* hcp Cd in P63/mmc, -0.75% biaxial strain in the (10-10) plane: DFT-PBEsol lattice parameter c 5.444 angstrom, crystallographic density D_x 9.038 g/cm^3, mean nearest-neighbour (NN) spacing 2.943 angstrom, shortest Cd nearest-neighbour distance 2.943 angstrom, longest Cd–neighbour distance in the first coordination sphere 3.223 angstrom, perpendicular strain ε_⊥ along the (10-10) normal 0.399 % [measured: unstrained Cd (P63/mmc): density 8.64 g/cm³ (given as specific gravity); unstrained Cd (hcp, P63/mmc): a = 2.98, c = 5.62 Å (298 K)]
* Gd2AuSn4 in P-4m2, #115, +1.2% uniaxial strain along [100]: DFT-PBEsol lattice parameter c 8.967 angstrom, crystallographic density D_x 9.150 g/cm^3, mean nearest-neighbour (NN) spacing 2.950 angstrom, shortest Gd nearest-neighbour distance 2.977 angstrom, longest Gd–neighbour distance in the first coordination sphere 3.678 angstrom, avg. transverse strain ε_T -0.454 %
* cadmium thiogallate (CdGa2S4): DFT-PBEsol (remark: doubtful) lattice parameter c 10.18 angstrom, average nearest-neighbor distance around Ga (CN = 4) 2.285 angstrom [measured: a = 5.577, c = 10.08 Å (defect chalcopyrite, 298 K)]
* layered LiRhO2 in R-3m, #166, +0.8% uniaxial strain along [11-20]: DFT-PBEsol lattice parameter c 13.88 angstrom, crystallographic density D_x 6.287 g/cm^3, mean nearest-neighbour (NN) spacing 2.077 angstrom, shortest Rh nearest-neighbour distance 2.053 angstrom, longest Rh–neighbour distance in the first coordination sphere 2.056 angstrom, avg. transverse strain ε_T -0.267 % [measured: unstrained LiRhO2 (R-3m): a = 3.018, c = 14.2 Å (powder)]
* macedonite (lead titanate), +0.8% biaxial strain in the (001) plane: DFT-PBEsol (remark: doubtful) lattice parameter c 4.160 angstrom, perpendicular strain ε_⊥ along the (001) normal -2.314 % [measured: unstrained PbTiO3 (tetragonal, P4mm): a = 3.902, c = 4.147 Å]
* cristobalite-type boron phosphate, -1.5% biaxial strain in the (100) plane: DFT-PBEsol lattice parameter c 6.574 angstrom, crystallographic density D_x 2.829 g/cm^3, mean nearest-neighbour (NN) spacing 1.476 angstrom, shortest O nearest-neighbour distance 1.461 angstrom, longest O–neighbour distance in the first coordination sphere 1.540 angstrom, perpendicular strain ε_⊥ along the (100) normal 0.115 % [measured: BPO4 (tetragonal, I-4): density 2.804 g/cm³ (X-ray density, grown by chemical transport); unstrained BPO4 (high-cristobalite type, I-4): a = 4.332, c = 6.64 Å (X-ray diffraction)]
* Al2NP in R3m, #160, -1.6% biaxial strain in the (0001) plane: PBE+D3(BJ) lattice parameter c 17.51 angstrom, crystallographic density D_x 2.829 g/cm^3, mean nearest-neighbour (NN) spacing 2.015 angstrom, shortest P nearest-neighbour distance 2.236 angstrom, longest P–neighbour distance in the first coordination sphere 2.334 angstrom, perpendicular strain ε_⊥ along the (0001) normal 0.851 %
* TlSbO3 in R-3: DFT-PBEsol (remark: doubtful) lattice parameter c 21.45 angstrom [measured: a = 5.315, c = 21.514 Å (powder, X-ray diffraction)]
* Au2AgSn in P-6m2, #187: DFT-r2SCAN (remark: doubtful) lattice parameter c 5.547 angstrom
* Be in P63/mmc, +1.5% biaxial strain in the (10-10) plane: DFT-PBEsol lattice parameter c 3.618 angstrom, crystallographic density D_x 1.861 g/cm^3, mean nearest-neighbour (NN) spacing 2.232 angstrom, shortest Be nearest-neighbour distance 2.232 angstrom, longest Be–neighbour distance in the first coordination sphere 2.287 angstrom, perpendicular strain ε_⊥ along the (10-10) normal -0.322 % [measured: unstrained Be (hexagonal close packing, P63/mmc): a = 2.28, c = 3.57 Å; unstrained Be (α, hexagonal, P63/mmc): density 1.848 g/cm³ (293 K)]
* AlBP2 in P-4m2, #115, -2% uniaxial strain along [100]: DFT-PBEsol lattice parameter c 5.244 angstrom, crystallographic density D_x 2.677 g/cm^3, mean nearest-neighbour (NN) spacing 2.095 angstrom, shortest B nearest-neighbour distance 2.019 angstrom, longest B–neighbour distance in the first coordination sphere 2.041 angstrom, avg. transverse strain ε_T 0.336 %